When Sr2YTaO6 (P21/c) at ambient pressure is measured, the volume is 14.04 Å³/atom (293 K, diffraction). r2SCAN predicts that Sr2YTaO6 (P21/c) (at 4 GPa) has a cell volume per atom of 13.8 Å³/atom.
As measured, Na3LaMn3O3(AsO4)3 (P63/m) has a volume of 13.03 Å³/atom (293 K, diffraction). r2SCAN+U gives Na3LaMn3O3(AsO4)3 (P63/m) a cell volume per atom of 13.2 Å³/atom.